Calculated properties

When La2Pd6Sb (C2/m) is calculated with r2SCAN meta-GGA, the 450 nm reflectance is 44 %, the 550 nm reflectance is 47 %, the 633 nm reflectance is 50 % and the 650 nm reflectance is 51 %. When Sc₄Pd₃PtBi₄ (P4̄3m, no. 215) is calculated with GGA-PBEsol, the lowest optical-branch frequency at the BZ center (negative for an imaginary mode) is 71.01 cm⁻¹. When the complex formed by an O substitutional on S and a Se substitutional on S in 2H-moly disulfide is calculated with HSE06 hybrid DFT (remark: shallow levels aren't counted), the q (only stable state) is 0 e. We ran PET-OMat-S (machine-learned potential) on YMn₂Si₂ (I4/mmm, no. 139) and found that its lowest optical-branch frequency at the BZ center (negative for an imaginary mode) is 170.3 cm⁻¹. When cubic vanadium(IV) carbide is calculated with GGA-PBEsol, the average DOS within approximately ±0.4 eV of the Fermi level is 0.545 states/eV per atom and the max. Γ phonon freq. (computed cell) is 654.6 cm⁻¹. We ran r2SCAN with HSE06 band edges on a Zn-on-Y antisite in Y₂ZnS₄ (Pnma, no. 62) (Wyck. 4a, frac. coords. 0 0 0) and found that its no-phonon line energy for electron trapping by the defect in charge state 0 is 2.66 eV, its relaxation energy for electron capture in charge state 0 is 0.61 eV, its mean phonon energy of the q → q − 1 electron-capture transition with q = 0 is 23 meV, its HR factor S, lower limit (e⁻ capture, charge state 0) is 26.3, its classical barrier for nonradiative electron capture in the 0 charge state is 1.71 eV and its vertical emission energy for radiative electron capture by the 0 state is 2.05 eV. When the complex formed by a Ca substitutional on Zr and a Sr substitutional on Zr in baddeleyite (zirconium(IV) oxide) is calculated with HSE06 hybrid DFT, the association energy for Ca_Zr (q = -2) + Sr_Zr (q = -2) -> (Ca_Zr-Sr_Zr) (q = -4) (positive = bound) is -0.60 eV. When the (10-10) surface of Sn3Te2Se (P-3m1) (ending in Sn (out of SnTe) over Te (out of SnTe) and SnSe) is calculated with r2SCAN+rVV10, the change in distance of the outermost Sn atoms from the slab midplane on relaxation is -0.43 Å. We ran r2SCAN meta-GGA on Y₂Pt₄Al₃Ge (P4̄m2, no. 115) and found that its CIE 1976 lightness is 77, its CIE a* is 1, its CIELAB b* is 6 and its C* value in CIELAB color space is 6. When Sr₂Pd₂Cu₁₅ (R3̄m, no. 166) is calculated with r2SCAN meta-GGA, the avg. Bader vol. (Sr) is 16.9 Å3, the avg. Bader vol. (Pd) is 16.6 Å3 and the avg. Bader vol. (Cu) is 13.7 Å3. We ran r2SCAN meta-GGA on Zn₃CrN₄ (Pmn2₁, no. 31) (at a temperature of 600 K) and found that its cubic force at classical thermal amplitudes (% of harmonic) is 22, its Γ_4ph as a percentage of Γ_total for heat-carrying phonons is 12 and its Wigner coherence term as a percentage of total κ_L is 3. We ran r2SCAN meta-GGA on CsCl-type iron monosilicide (remark: without LO-TO splitting) and found that its ω_max(Γ) is 335 cm⁻¹. In the lab, FeSi (cubic B20, P213) shows a highest zone-centre phonon of 454 cm⁻¹ (single crystal, 4 K, far-infrared reflectivity).